DFT (PBEsol) gives NbTaW2Mo4 (space group P4/mmm) (remark: without LO-TO splitting) a highest-frequency Γ mode without LO–TO splitting of 260 1/cm.
DFT (PBEsol) gives orthorhombic barium dioxide (space group Cmcm) (remark: without LO-TO splitting) a highest-frequency Γ mode without LO–TO splitting of 892 1/cm. Experiment gives BaO2 (I4/mmm) a highest zone-centre phonon of 843 cm⁻¹ (powder, Raman).
PET-OMat-S (machine-learned potential) predicts that cubic BiSnAu (space group P-43m) (remark: without LO-TO splitting) has a highest-frequency Γ mode without LO–TO splitting of 132 1/cm.
r2SCAN+U, harmonic predicts that pyrophanite (manganese metatitanate) (space group R-3) (remark: without LO-TO splitting) has a highest-frequency Γ mode without LO–TO splitting of 676 1/cm. Experiment gives MnTiO3 (R-3) a highest zone-centre phonon of 684 cm⁻¹ (ilmenite, ceramic, 300 K, Raman spectroscopy).
DFT (PBEsol) gives L12 tantalum trialuminide (remark: without LO-TO splitting) a highest-frequency Γ mode without LO–TO splitting of 338 1/cm.
MACE-MPA-0 (machine-learned potential) gives rhombohedral Ag2AuCo (space group R3m) (keeping the PtAuAg2 lattice) (remark: without LO-TO splitting) a highest-frequency Γ mode without LO–TO splitting of 165 1/cm.
DFT (r2SCAN) predicts that Li2In2SiS6 (space group Cc) (remark: without LO-TO splitting) has a highest-frequency Γ mode without LO–TO splitting of 566 1/cm.
DFT (PBEsol) gives orthorhombic Pb2Zr (space group Cmcm) (remark: without LO-TO splitting) a highest-frequency Γ mode without LO–TO splitting of 159 1/cm.
MACE-MPA-0 (machine-learned potential) gives orthorhombic MoPAs (space group Cmc2_1) (-2.25% biaxial strain parallel to (001)) (remark: without LO-TO splitting) a highest-frequency Γ mode without LO–TO splitting of 388 1/cm.
DFT (PBEsol) gives Ti2Ge5C7 (space group R3m) (on the lattice of Ti2Si5C7) (remark: without LO-TO splitting) a highest-frequency Γ mode without LO–TO splitting of 854 1/cm.
DFT (PBEsol) gives trigonal Mg2Pb4Se5Te (space group P-3m1) (remark: without LO-TO splitting) a highest-frequency Γ mode without LO–TO splitting of 259 1/cm.
DFT (r2SCAN) predicts that tetragonal gadolinium oxytelluride (space group I4/mmm) (remark: without LO-TO splitting) has a highest-frequency Γ mode without LO–TO splitting of 490 1/cm.
DFT (PBEsol) predicts that rhombohedral InScN2 (space group R-3m) (P = 4 GPa) (remark: without LO-TO splitting) has a highest-frequency Γ mode without LO–TO splitting of 597 1/cm.
r2SCAN+D3(BJ) gives orthorhombic silicon(IV) selenide (+3% biaxial strain parallel to (001)) (remark: without LO-TO splitting) a highest-frequency Γ mode without LO–TO splitting of 509 1/cm. When unstrained SiSe2 (bulk chain structure of edge-sharing tetrahedra, Ibam) is measured, the highest zone-centre phonon is 515 cm⁻¹ (Raman).
hybrid DFT (HSE06) gives fluorite-type platinum dialuminide ([111] axis strained uniaxially by +1.2%) (remark: without LO-TO splitting) a highest-frequency Γ mode without LO–TO splitting of 294 1/cm.
DFT (PBEsol) predicts that L12 CdPt3 (+1.6% biaxial strain parallel to (001)) (remark: without LO-TO splitting) has a highest-frequency Γ mode without LO–TO splitting of 192 1/cm.